Computed values

| crystal | space group | case | functional | remark | result | experimental value |
|---|---|---|---|---|---|---|
| BaZnIn4 | Cmcm | - | r²SCAN | - | E_hull 93 meV per atom; cohesive energy (E_coh) 2.53 eV/atom; density of states at the Fermi energy 0.38 per eV per atom; unrenormalized Sommerfeld coefficient γ0 5.34 mJ/(mol K²); mass per unit volume 6.78 g cm⁻³ | - |
| silver chromium oxide (Ag3Cr2O8) | Cmce | - | r²SCAN | - | E_hull 23 meV per atom; cohesive energy (E_coh) 4.14 eV/atom; density of states at the Fermi energy 0.29 per eV per atom; unrenormalized Sommerfeld coefficient γ0 8.8 mJ/(mol K²); mass per unit volume 5.28 g cm⁻³ | - |
| RbAg2ZrBr8 | P-1 | - | r2SCAN+rVV10 | - | E_hull 51 meV per atom; cohesive energy (E_coh) 3.21 eV/atom; density of states at the Fermi energy 0.19 per eV per atom; unrenormalized Sommerfeld coefficient γ0 5.5 mJ/(mol K²); mass per unit volume 4.58 g cm⁻³ | - |
| CaMg5Bi4 intermetallic | P-3m1 | - | r2SCAN+rVV10 | - | S_vib(50 K) 71 J/(mol K); S_vib(100 K) 168 J/(mol K); S_vib(200 K) 310 J/(mol K); S_vib(298 K) 403 J/(mol K); S_vib(600 K) 573 J/(mol K); S_vib(1000 K) 699 J/(mol K) | - |
| strontium thallium hydride (Sr9Tl4H) | I4/m | - | r²SCAN | - | E_hull 7 meV per atom; cohesive energy (E_coh) 2.33 eV/atom; density of states at the Fermi energy 0.97 per eV per atom; unrenormalized Sommerfeld coefficient γ0 32.1 mJ/(mol K²); mass per unit volume 5.27 g cm⁻³; SOC-corrected formation energy -0.456 eV/atom | - |
| Mg2NiP | Amm2 | - | r²SCAN | - | E_hull 125 meV per atom; cohesive energy (E_coh) 3.33 eV/atom; density of states at the Fermi energy 0.40 per eV per atom; unrenormalized Sommerfeld coefficient γ0 3.76 mJ/(mol K²); mass per unit volume 3.56 g cm⁻³ | - |
| PdNi5 intermetallic | P-3m1 | (10-10) face, 6.6 Å thick film | PBEsol+DMFT | - | linear specific heat coefficient γ 154.74 mJ/(mol K²) | - |
| Y2Ir3GaSi4 | P-4m2 | - | r²SCAN | - | E_hull 87 meV per atom; cohesive energy (E_coh) 6.06 eV/atom; density of states at the Fermi energy 0.44 per eV per atom; unrenormalized Sommerfeld coefficient γ0 10.4 mJ/(mol K²); mass per unit volume 9.23 g cm⁻³; SOC-corrected formation energy -0.937 eV/atom | - |
| YAuTe2 | Amm2 | - | r2SCAN+rVV10 | - | E_hull 43 meV per atom; cohesive energy (E_coh) 4.32 eV/atom; density of states at the Fermi energy 0.18 per eV per atom; unrenormalized Sommerfeld coefficient γ0 1.64 mJ/(mol K²); mass per unit volume 8.33 g cm⁻³; SOC-corrected formation energy -1.020 eV/atom | - |
| Au2Ga with Ni on 8 of 16 Au sites and Pb on 2 of 8 Ga sites | - | - | r²SCAN | it fails the test of stability | volumetric change from elements to compound -4.94 %; enthalpy of formation -0.124 eV/atom; E(compound) − E(competing phases) 0.11 eV/atom | - |
| MgHfZnIn | Pmmm | - | r²SCAN | - | E_hull 30 meV per atom; cohesive energy (E_coh) 3.19 eV/atom; density of states at the Fermi energy 0.32 per eV per atom; unrenormalized Sommerfeld coefficient γ0 2.96 mJ/(mol K²); mass per unit volume 8.29 g cm⁻³; SOC-corrected formation energy -0.202 eV/atom | - |
| yttrium iron silicide (YFeSi3) | Cmmm | - | r²SCAN | - | E_hull 80 meV per atom; cohesive energy (E_coh) 5.01 eV/atom; density of states at the Fermi energy 0.40 per eV per atom; unrenormalized Sommerfeld coefficient γ0 4.75 mJ/(mol K²); mass per unit volume 4.54 g cm⁻³ | - |
| LaVO4 | I41/a | started as C2/c | r²SCAN | - | lowest optical phonon frequency at Γ (imaginary shown as negative) 107.7 cm^-1; average linear thermal expansion coefficient at 300 K 6.905 ×10⁻⁶ K⁻¹; average Grüneisen parameter at 300 K 1.184; heat capacity at 300 K under constant pressure 114.12 J/(mol K); entropy at 298.15 K 122.40 J/(mol K) | LaVO4 (P21/c): linear thermal expansion coefficient = 9.74 10⁻⁶/K (303 to 1173 K, high-temperature powder XRD) |
| barium palladium aluminum silicide (Ba2PdAl4Si3) | P-4m2 | - | r²SCAN | - | E_hull 117 meV per atom; cohesive energy (E_coh) 4.05 eV/atom; density of states at the Fermi energy 0.27 per eV per atom; unrenormalized Sommerfeld coefficient γ0 6.3 mJ/(mol K²); mass per unit volume 4.43 g cm⁻³ | - |
| La5ScAg4 intermetallic | P4/mmm | - | r²SCAN | - | E_hull 32 meV per atom; cohesive energy (E_coh) 3.70 eV/atom; density of states at the Fermi energy 0.90 per eV per atom; unrenormalized Sommerfeld coefficient γ0 21.3 mJ/(mol K²); mass per unit volume 6.82 g cm⁻³ | - |
| lanthanum nickel osmium bromide (La6NiOs2Br3) | C2/m | - | r2SCAN+rVV10 | - | E_hull 0.0 meV per atom; cohesive energy (E_coh) 5.31 eV/atom; density of states at the Fermi energy 0.37 per eV per atom; unrenormalized Sommerfeld coefficient γ0 10.4 mJ/(mol K²); mass per unit volume 7.25 g cm⁻³; SOC-corrected formation energy -0.960 eV/atom | - |